Calculations on CdLi4N2 in #12 ((0001) in-plane biaxial strain of +2.4%) with MACE-MPA-0 (machine-learned potential) yield an energy relative to the unstrained cell of 4.760 meV/atom and a mean in-plane stress, positive in tension of 2.672 GPa.
Calculations on La4SiSe2S in #10 with r2SCAN yield a plasma energy of 3.7 eV, a root mean square Fermi speed of 0.60 ×10⁶ m/s, a states of both spins at Fermi level of 0.41 per eV per atom, an electron phonon coupling lambda of 0.27, a transport electron phonon coupling of 0.32 and a phonon energy below which half of the transport coupling lies of 14 meV.
With PBEsol, we obtain for Ga3NAs2 in #44 a density of states within about 0.2 eV of the Fermi level of 0.039 states/eV per atom.
With r2SCAN, we obtain for a dilute Cu solute in L12 TiAl3 in Pm-3m (remark: it replaces Al) a heat of solution at saturation of -0.22 eV and a change of volume of -4.7 Å³ per solute atom.
With r2SCAN, we obtain for NiCa2N2 in #12 a magnetic moment of 0.00 μB/atom.
With PET-OMat-S (machine-learned potential), we obtain for AgSr2 in #58 (at 4 gigapascals) a lowest optical phonon at the zone centre (negative if imaginary) of 29.00 cm⁻¹.
With PBEsol, we obtain for SnMgPAs in #9 a hole mass (harmonic mean over directions) of 0.188 m_e.
Calculations on Ti4YCa3O12(001) in #6 (terminated by 2 O, with Ca, O, 2 Ti and O beneath) with r2SCAN yield a work function of 3.21 eV.
With PBEsol, we obtain for WBa3O6 in #148 a mean electronic relative permittivity of 4.187, a long-wavelength refractive index (mean over directions) of 2.046 and a birefringence (extraordinary less ordinary index) of -0.050.
When NbON (P21/c) is measured, the band gap is 2.1 eV (film) and the optical gap is 2.1 eV (at an unstated temperature, on a film). With HSE06, we obtain for baddeleyite-type NbON in #14 a calculated least direct gap of 2.88 eV and a calculated band gap with spin-orbit coupling of 2.76 eV.
Calculations on Zn2PbCs2S4 in #12 with r2SCAN+rVV10 shifted to the HSE06 gap yield a calculated onset above band gap of 0.77 eV, an onset of direct absorption at 10 per μm of 3.83 eV, a direct absorption at 589 nm of 0.00 per μm and an efficiency of an ideal solar cell 0.5 μm thick by direct absorption of 3.5 %.
Calculations on Fe4La2Sb5 in #8 with r2SCAN yield an electrons per atom (filled shells, La 5d) of 2.2, a band centre from the Fermi level (filled shells, La 5d) of -2.66 eV, an electrons per atom (filled shells, La 4f) of 0.2, a band centre from the Fermi level (filled shells, La 4f) of -1.69 eV, an electrons per atom (filled shells, Fe 3d) of 6.8 and a band centre from the Fermi level (filled shells, Fe 3d) of -2.84 eV.
With r2SCAN+U, we obtain for CuCmO2 in #166 (temperature: 300, grain: 50) (remark: without scattering by spins) a lattice thermal conductivity in its best direction at 300 K by the Boltzmann equation in r2SCAN+U of 4.79 W/(m K), a mean lattice thermal conductivity with one isotope of each element at 300 K by the Boltzmann equation in r2SCAN+U of 4.78 W/(m K), a lattice thermal conductivity along a at 300 K by the Boltzmann equation in r2SCAN+U of 4.79 W/(m K), a lattice thermal conductivity along b at 300 K by the Boltzmann equation in r2SCAN+U of 4.79 W/(m K) and a lattice thermal conductivity along c at 300 K by the Boltzmann equation in r2SCAN+U of 4.69 W/(m K).
Calculations on ZnAlSbTe in R3m with r2SCAN yield a bulk modulus of 52 GPa.
Calculations on SnSrOTe in #62 with HSE06+SOC yield a undoped conductivity over relaxation time (a, 900 K) of 0.0012 ×10¹⁸ per Ω m s, a undoped conductivity over relaxation time (b, 900 K) of 0.0022 ×10¹⁸ per Ω m s and a undoped conductivity over relaxation time (c, 900 K) of 0.00028 ×10¹⁸ per Ω m s.
With r2SCAN+rVV10, we obtain for YCuTe2 in P2/m an energy above hull of 22 meV/atom, a cohesive energy of 4.43 eV/atom, a density of 6.16 g/cm³ and a formation energy with spin-orbit coupling of -1.046 eV/atom.
With r2SCAN+rVV10 shifted to the HSE06 gap, we obtain for HgGdCsSe3 in #63 a refractive index at 589 nm (along a) of 2.68, a refractive index at 589 nm (along b) of 2.50 and a refractive index at 589 nm (along c) of 2.79.
Calculations on CaSrGe in #62 with TASK yield a calculated excess of the least direct gap over the band gap in TASK of 0.00 eV.
With r2SCAN, we obtain for MoGeAs in #12 a density of 8.00 g/cm³, an energy above competing phases of 55 meV/atom, a cohesive energy of 4.29 eV/atom and a states at Fermi level of 0.11 per eV per atom.
With r2SCAN, we obtain for Nb2PtAl3 in Cmmm a lowest optical phonon at the zone centre (negative if imaginary) of 72.97 cm⁻¹.
With r2SCAN, we obtain for SnZn2Ni9 in #123 an interband ε2 (0.5 eV) of 62, an interband ε2 (0.75 eV) of 73, an interband ε2 (1 eV) of 68, an interband ε2 (1.25 eV) of 47, an interband ε2 (1.5 eV) of 31 and an interband ε2 (2 eV) of 20.
With PET-OMat-S (machine-learned potential), we obtain for AlNiPt2Co2 in #12 (uniaxially strained by +1.5% along [001]) a volume of 13.0 Å³/atom.
With r2SCAN, we obtain for RuSrSbO6 in #149 a quadrupole coupling size (Ru) of 19.9 MHz, a highest NQR line (Ru) of 5.92 MHz, a field gradient Vzz (Sb) of 4.40 ×10²¹ V/m², a field gradient's asymmetry (Sb) of 0.07, a quadrupole coupling size (Sb) of 57.8 MHz and a highest NQR line (Sb) of 17.3 MHz.
Calculations on SnAg2SrSeS3 in #1 with r2SCAN+rVV10 yield a rms displacement at 298 K (S, a) of 0.124 Å, a rms displacement at 298 K (S, b) of 0.129 Å and a rms displacement at 298 K (S, c) of 0.123 Å.